First-principles data

Th₂N₂Se (space group P3̄m1) / HSE06 hybrid DFT / calculated least direct gap 2.45 eV
BaCuSeF (space group P4/nmm) / DFT-LDA / lowest optical phonon at the zone centre (negative if imaginary) 11.60 cm⁻¹
magnesium beryllium hydride (MgBe₂H₆) (space group P1̄) / r2SCAN meta-GGA / density 1.00 g/cm³ / cohesive energy 2.72 eV/atom
3R-niobium disulphide, freestanding sheet, 2-layer slab / optB88-vdW / cleavage energy 0.55 J/m²
Na2CO3 (space group C2) / r2SCAN meta-GGA (remark: without LO-TO splitting) / highest zone-center phonon 1457 cm⁻¹; vs measured: Na2CO3 (C2/m): highest zone-centre phonon = 1425 cm⁻¹ (film, 80 K, infrared absorption)
bismuth selenide (Bi₃Se₄) (space group R3̄m), freestanding sheet, 2-layer slab / PBE+D3(BJ) (remark: doubtful) / cleavage energy 0.40 J/m²
magnesium manganese titanium oxide (MgMn₂TiO₆) (space group R3) / r2SCAN+U / formation energy -2.60 eV per atom
WRuCuAl₅ intermetallic (space group P4/mmm) / DFT (PBE) / formation energy -0.29 eV per atom
tin germanide (SnGe) (space group F4̄3m), (001) in-plane biaxial strain of +3% / PET-OMAD-S (machine-learned potential) / volume 29.3 Å³ per atom
BeHgS2 (space group R3m), +2.4% uniaxial strain along [0001] / DFT (PBE) / electron effective mass 0.14 electron masses
BiInTeSe₂ (space group P3m1) / HSE06+D3 / formation energy -0.46 eV per atom
LaAuGe (space group P213) / r2SCAN meta-GGA / magnetic moment 0.00 μB per atom